Reported measurements

compound, source, unit cell volume [Å³]
"Cs4Sn2Au7 (R-3m, hexagonal axes, 39 atoms per cell, diffraction)", experimental, 1186
"Ni2MnIn (Cu2MnAl type, Fm-3m, Z = 4)", experimental, 223.6
"PrMn2Si2 (ThCr2Si2 type, I4/mmm, Z = 2, powder, X-ray diffraction)", experimental, 171.6
"C20H14CdO10 (P-1, 45 atoms per cell, 110 K, diffraction)", experimental, 444.7
"DyAsO4 (zircon type, I41/amd, Z = 4)", experimental, 315.6
"CeBN2 (P-1, 24 atoms per cell, diffraction)", experimental, 295.5
"Pb2FeWO6 (Fm-3m, 40 atoms per cell)", experimental, 521.7
"Bi4TeS2 (joseite A, R-3m, hexagonal axes, Z = 3)", experimental, 622.1
"NbBe12 (I4/mmm, 26 atoms per cell, X-ray diffraction)", experimental, 229.9
"C4H11BNBrF4 (P21/m, Z = 2, 115 K, diffraction)", experimental, 420
"Pr6S4BrN3 (Pnma, Z = 4, diffraction)", experimental, 1264
"TiCr2 (P63/mmc, Z = 8, diffraction)", experimental, 337.3
"NH4Br (tetragonal, PH4I type, P4/nmm, 12 atoms per cell, 202 K)", experimental, 132.3
"Ni3S4 (spinel, Fd-3m, Z = 8)", experimental, 857.4
"MoH10C4Cl4O2 (Cc, 84 atoms per cell, 100 K, diffraction)", experimental, 1067
"Sr2CrWO6 (I4/m, 20 atoms per cell, 10 K, neutron powder diffraction)", experimental, 238.6
"Cr (Im-3m, 2 atoms per cell, 293 K, X-ray diffraction)", experimental, 24
"CdCu2SnSe4 (I-42m, 16 atoms per cell, diffraction)", experimental, 388.1
"Bi (hexagonal axes, R-3m, hexagonal axes, 6 atoms per cell, 298 K, asymmetric X-ray film method)", experimental, 212.3
"Bi2Te3 (R-3m, hexagonal axes, Z = 3, diffraction)", experimental, 502.8
"K2VAgSe4 (Fddd, Z = 8, diffraction)", experimental, 1835
"K2ZrSi3O9 (P63/m, 30 atoms per cell, diffraction)", experimental, 420.7
"Pr5In11Ni6 (Cmmm, Z = 2, diffraction)", experimental, 935.2
"MoC (hexagonal, P-6m2, Z = 1, diffraction database reference)", experimental, 20.31